Simulation summary

## Fr3FeF6 (space group Fm-3m)
PBEsol results
remark: doubtful
theoretical largest energy gap near the Fermi level: 1.595 eV

## NiPd2Cu3 (space group P-1)
r²SCAN results
N(EF): 0.59 per eV per atom

## C22H20CoN6O10 (space group P-1)
r²SCAN+rVV10 results
local magnetic moment on Co: 2.59 Bohr magnetons

## Ru7Li (space group P-3m1)
r²SCAN results
magnetic moment: 0.00 Bohr magnetons per atom

## BiSnSe3 (space group R-3)
PET-OMat-S+D3(BJ) (machine-learned potential) results
G_Hill: 15.19 GPa
Hill-averaged Young's modulus: 38.96 GPa
elastic stiffness constant C11: 72.90 GPa
elastic stiffness constant C12: 23.00 GPa
elastic stiffness constant C13: 15.13 GPa
elastic stiffness constant C33: 35.27 GPa

## Tl2Cu2CaBa2O8 (space group I4/mmm)
PET-MAD-S 1.6 (machine-learned potential) results
average volume per atom: 14.7 A^3/atom
measured: volume = 14.52 Å³/atom (diffraction)

## Ru2HfSi (space group Fm-3m), holes
r²SCAN+SOC results
remark: The undoped crystal's own electrons and holes change the coefficient by 10 μV/K or more up to 10¹⁹ per cm³ at 600 K and up to 10¹⁹ at 900 K, and the second set's often at heavier doping and lower temperature too. Those values hang on the gap, and on giving electrons and holes the same relaxation time. HSE06 gives these bands a gap of 0.80 eV
highest power factor normalised by the relaxation time at 300 K with a Seebeck coefficient of magnitude no less than 100 microvolts per K: 4.6 ×10¹⁰ W/(m K² s)

## ZnIr4Ca2Si3 (space group P-4m2)
BLYP results
remark: doubtful: it includes the strain energy of another functional's geometry
heat of formation: -0.82 eV per atom

## B2 RuTi (space group Pm-3m)
r²SCAN results
theoretical energy band gap: 0.00 eV
measured: band gap = 0 eV (B2, a metal, no gap)

## MoScBiO6 (space group P-31c)
r²SCAN results
effective hole mass parallel to the ab plane: 0.51 m_e
hole eff. mass (c direction): 0.65 m_e

## RuTbSi (space group Pnma)
r²SCAN results
N(EF): 0.74 per eV per atom

## WSc2O5 (space group Pnnm)
r²SCAN results
theoretical density: 5.78 g/cm^3
ΔE vs. competing phases: 99 meV per atom
E_coh: 6.89 eV per atom

## RhBiSe (space group P213), n-type carriers
HSE06+SOC results
maximum PF/τ at 300 K: 18 ×10¹⁰ W/(m K² s)
maximum PF/τ at 600 K: 53 ×10¹⁰ W/(m K² s)
maximum PF/τ at 900 K: 87 ×10¹⁰ W/(m K² s)

## MgMo2O7 (space group P21/c)
r²SCAN results
shear modulus of elasticity: 17.7 GPa
elastic modulus: 44.9 GPa
Poisson's ratio (μ): 0.27
theoretical density: 3.44 g/cm^3
bulk modulus: 25.1 GPa
universal anisotropy index A^U: 3.3

## AgPd3Fe2 (space group P4/mmm)
r²SCAN results
shear modulus of elasticity: 47.4 GPa
elastic modulus: 129 GPa
Poisson's ratio (μ): 0.36
theoretical density: 10.3 g/cm^3
bulk modulus: 158 GPa
universal anisotropy index A^U: 0.84

## FeSi3 (space group P21/m)
r²SCAN results
average Bader volume of Fe: 12.0 Å3
average Bader volume of Si: 14.2 Å3